First-principles data

GaAlO$_{3}$ (Pna2$_{1}$, No. 33) | r²SCAN | calculated band-gap energy 4.3 eV; vs observed: GaAlO3 (alloy, R-3c): band gap 6.45 eV (film, XPS energy-loss onset)
ScMo$_{2}$O$_{6}$ (P4$_{2}$/mnm, No. 136) | r²SCAN | net spin moment 0.3 μ_B/atom